Simulation summary

Calculations on tetragonal tungsten disilicide with revTPSS yield a net magnetic moment μ of 0.00 Bohr magnetons per atom.
With r2SCAN, we obtain for Sc₃Ru₄Sb (space group R3̄m) a V/N of 16.2 Å3/atom.
With r²SCAN+U, we obtain for CrVMoO₇ (space group P1̄) a constant-volume specific heat (Cv, 298 K) of 0.574 J/g·K.
With r2SCAN, we obtain for Y₂VMnC₃ (space group C2/m) a decomposition energy ΔE_d (compound minus competing phases) of 49 meV atom⁻¹ and a density of states at the Fermi energy of 0.38 per eV per atom.
With strained cells' stresses (r²SCAN), we obtain for silicon-I (temperature: 600, bands: hse06, carriers: holes, doping: 19) a longitudinal modulus used as AMSET input of 188 GPa.
With LDA, we obtain for YInAl2N4 (space group I-4) (+3% biaxial strain in the (001) plane) a theoretical band-gap energy of 1.61 eV.
With r²SCAN + spin-orbit coupling, we obtain for Ga₃PSe₃ (space group Pmn2₁) a VB spin splitting of 0.00 meV and a conduction-band spin splitting Δ_c of 0.00 meV.
Calculations on V₈Mo₃ (space group C2/m) with r2SCAN yield a stiffness coefficient c11 of 284 GPa, a stiffness coefficient c12 of 169 GPa, a stiffness coefficient c13 of 188 GPa, a stiffness coefficient c22 of 274 GPa, a stiffness coefficient c23 of 194 GPa and a stiffness coefficient c33 of 258 GPa.
Calculations on CuFeCl₃Br (space group P1) with r²SCANh yield a highest spin magnetic moment among all atomic sites of 3.894 μ_B.
With r2SCAN, we obtain for CaRuRhSi₂ (space group I4̄m2) a first-neighbor distance r(Rh–Si) of 2.37 Å, a first-neighbor distance r(Ru–Si) of 2.37 Å and a first-neighbor distance r(Ca–Si) of 3.20 Å.
With r2SCAN, we obtain for La₂MgPdO₆ (space group R3̄) a first-neighbor distance r(Pd–O) of 1.99 Å, a first-neighbor distance r(Mg–O) of 2.04 Å and a first-neighbor distance r(La–O) of 2.40 Å.
With PET-OMAD-S (machine-learned potential), we obtain for InAl3Sb2As2 (space group R3m) a G_H of 27.78 GPa, a Young's modulus (Voigt–Reuss–Hill average) of 71.33 GPa, an elastic constant C11 of 98.45 GPa, an elastic constant C12 of 35.97 GPa, an elastic constant C13 of 30.10 GPa and an elastic constant C33 of 105.7 GPa.
Calculations on LaY₂NC₂ (space group P3̄m1) (-2% biaxial strain in the (0001) plane) with PET-OMAD-S (machine-learned potential) yield a total energy per atom referenced to zero strain of 9.507 meV atom⁻¹ and a half-trace of the in-plane stress tensor (compression negative) of -4.556 GPa.
With vdW-DF3-opt2, we obtain for Hf₂TiNi₂ (space group Immm) a mean density of states in a window of roughly ±0.2 eV centred on E_F of 1.044 states/eV per atom.
With linear response in r²SCAN, we obtain for SrZn₅ (space group P6/mmm) an electron-phonon coupling constant λ of 0.49.
With HSE12s, we obtain for the (100) surface plane of trititanium aluminide (space group I4/mmm) (5.9 Å film) (remark: doubtful: it includes the strain energy of another functional's geometry) a surface energy of 2.03 J m-2.
Calculations on beta-BBO (BBO) with r2SCAN yield a density of 3.83 g/cm³, a decomposition energy ΔE_d (compound minus competing phases) of 8 meV atom⁻¹ and a crystal binding energy relative to isolated atoms of 6.58 eV per atom. Experimentally, BaB2O4 (R3c) has a density of 3.849 g/cm³ (β).
With HSE06, we obtain for Mn₅(SO₄)(OH)₈ (space group P1̄) a theoretical band-gap energy of 3.67 eV.
With r2SCAN, we obtain for Au₂In₂Sn (space group Cmcm) a DOS(E_F) of 0.33 per eV per atom.
Calculations on La₅SbTe₄ (space group I4/mmm) with r²SCAN+rVV10 yield a net magnetic moment μ of 0.00 Bohr magnetons per atom.
With r2SCAN, we obtain for Pt₂CrAl (space group P4/mmm) an Im ε_inter at ħω = 3 eV of 15 and an Im ε_inter at ħω = 5 eV of 7.8.
With isotropic Eliashberg theory in r²SCAN, we obtain for Y4As3 (space group R-3m) a superconducting transition temperature from isotropic Eliashberg theory of 0.0 K.
Calculations on Au₇P₁₀I (space group P6̄2m) with r2SCAN yield a V/N of 21.0 Å3/atom. Experiment gives it a volume of 20.36 Å³/atom (diffraction).
Calculations on BaRh3Ge2 (space group P6/mmm) with r2SCAN (remark: has imaginary modes; without LO-TO splitting) yield a top zone-centre optical mode of 247 1/cm.
With r2SCAN, we obtain for Zn₂Ge₂As₃P (space group C2) a Zn RMS displacement per axis at 298 K of 0.103 Å, a Ge RMS displacement per axis at 298 K of 0.087 Å, an As RMS displacement per axis at 298 K of 0.087 Å and a P RMS displacement per axis at 298 K of 0.087 Å.
Calculations on Ba₈AgSn₂ (space group C2/m) with r2SCAN yield a net magnetic moment μ of 0.00 Bohr magnetons per atom.
With r2SCAN, we obtain for VCu₂ (space group I4/mmm) a net magnetic moment μ of 0.00 Bohr magnetons per atom.
Calculations on Ti₂RuPt (space group Cmcm) with r2SCAN yield a wavelength of the dip in R(λ) of 510 nm and a reflectance at the dip minimum of 52 %.
With r²SCAN+U+rVV10, we obtain for CsBa₂VCl₈ (space group P2/m) a local magnetic moment on V of 1.74 μ_B.
With HSE06 + spin-orbit coupling, we obtain for electrons in SrMgNiH4 (space group P213) a Seebeck coefficient (1e+18 cm⁻³ doping, 300 K) of -699 μV/K, a Seebeck coefficient (1e+19 cm⁻³ doping, 300 K) of -501 μV/K, a Seebeck coefficient (1e+20 cm⁻³ doping, 300 K) of -304 μV/K and a Seebeck coefficient (1e+21 cm⁻³ doping, 300 K) of -121 μV/K.
Calculations on Ba₄AlP₄ (space group P4₂/nmc) with r²SCAN+rVV10 yield a saturation magnetic polarisation J_s of 0.036 T and a DOS spin polarization at E_F of -68 %.
Calculations on MnV2O4 (space group Fd-3m) with r2SCAN yield a V/N of 10.8 Å3/atom. In the lab, MnV2O4 (Fd-3m) shows a volume of 11.04 Å³/atom (diffraction).